Crystal  Space group  System  Method  Remark  Result  experiment
SrAg2GeSeS3  P1  -  r2SCAN  -  shear modulus 16.9 GPa; Young's modulus 44.9 GPa; Poisson ratio 0.33; density 4.89 g/cm³; hydrostatic bulk modulus 41.5 GPa; universal anisotropy index 0.61  -
Ir6NbTi5  Immm, orthorhombic  -  r2SCAN  -  absorption of a small sphere in water (400 to 700 nm) 8.0 μm²/μm³; absorption of a small sphere in water (700 to 1350 nm) 3.1 μm²/μm³  -
HfSe8V2Zr  C2/m, monoclinic  two-dimensional structure, 2 layers  rVV10  -  net moment 0.2 μB/atom  -
Ba2AgTe  Cmcm  -  r2SCAN+rVV10  -  mean Bader charge (Ba) 1.27 e; mean Bader charge (Ag) -1.09 e; mean Bader charge (Te) -1.44 e  -
AgAuF5  P-1  -  r2SCAN  without LO-TO splitting  top optical phonon 579 cm-1  -
Be2Cl8RbY  R-3, rhombohedral  -  r2SCAN+rVV10  -  energy above hull 30 meV/atom; cohesive energy 4.10 eV/atom; density 2.72 g/cm³  -
Pt  Fm-3m  Mo migration by the vacancy mechanism, fcc, on Pt's site, paired with a vacancy of Pt  r2SCAN  -  migration barrier (in all three dimensions) 2.65 eV; top of the highest hop in which the guest moves 2.65 eV; activation energy of diffusion 3.14 eV; vacancy formation energy 0.58 eV; solute-vacancy binding energy (positive if they attract) 0.09 eV  -
Y5Ru3Ga2  I213  -  r2SCAN  -  bulk modulus 89 GPa  -
AlCuSe3Zn  Cm, monoclinic  -  PBEsol  -  volume 22 Å³/atom  -
BaF6Si  R-3m, rhombohedral  -  r2SCAN  -  mean Bader charge (Ba) 1.79 e; mean Bader charge (Si) 3.42 e; mean Bader charge (F) -0.87 e  -
Y2MgRhO6  R3  -  r2SCAN  -  energy above hull 84 meV/atom; cohesive energy 6.00 eV/atom; density 5.66 g/cm³  -
CrGa3V12  Pmmm, orthorhombic  -  r2SCAN  -  electrons per atom (filled shells, Ga 4p) 2.7; band centre from the Fermi level (filled shells, Ga 4p) -2.90 eV  -
Sc3Zr4TaN8  R-3m  -  r2SCAN  -  absorption of a small sphere in water (400 to 700 nm) 55 μm²/μm³; absorption of a small sphere in water (700 to 1350 nm) 1.4 μm²/μm³  -
AuSnTi2  P4/mmm, tetragonal  -  r2SCAN  -  mean interband ε2 from 800 to 2500 nm 26  -
Ag3Te2  P-42_1m, tetragonal  -  r2SCAN+rVV10  -  lowest frequency by r2SCAN with dispersion forces among the optical phonons at the zone's centre and the waves that double the cell 26 cm⁻¹  -
La3CAs  Pnma  (001) surface  r2SCAN  -  surface energy 0.8 J/m2  -
monazite-type O4SeSr  -  O-site F, site 4e at 0.33 0.61 0.02  HSE06  further charges may be stable  transition level above valence band (+1/-1) 2.92 eV; transition level below conduction band (+1/-1) 3.04 eV  -
AgCa2Hg2O6Y  P2_1/m, monoclinic  Hg-site Na  the study of a defect (r2SCAN, against HSE06's band edges)  -  defect's formation energy in mid-gap, under the growth that favours it 0.83 eV  -
AlNbO4  P2/c, monoclinic  -  r2SCAN  -  theoretical band gap 3.7 eV  -
Ag2GeS3  Cc, monoclinic  -  r2SCAN  -  volume 22 Å³/atom  Ag2GeS3 (Cmc21): volume = 22.06 Å³/atom (diffraction)
Pd3S2  R32, rhombohedral  -  PBEsol  without LO-TO splitting  top optical phonon 298 cm-1  -
YFe2Ga2C  P4/mmm  -3% biaxial strain in the (001) plane  PBEsol  -  theoretical band gap 0.0 eV  -
As4Ni4Ta5  I4/m, tetragonal  -  r2SCAN  -  mean interband ε2 from 800 to 2500 nm 40  -
Te2Y  P4/nmm, tetragonal  -  r2SCAN+rVV10  -  vibrational free energy (50 K) 18 meV/atom; vibrational free energy (100 K) 10 meV/atom; vibrational free energy (200 K) -19 meV/atom; vibrational free energy (298 K) -60 meV/atom; vibrational free energy (600 K) -231 meV/atom; vibrational free energy (1000 K) -518 meV/atom  -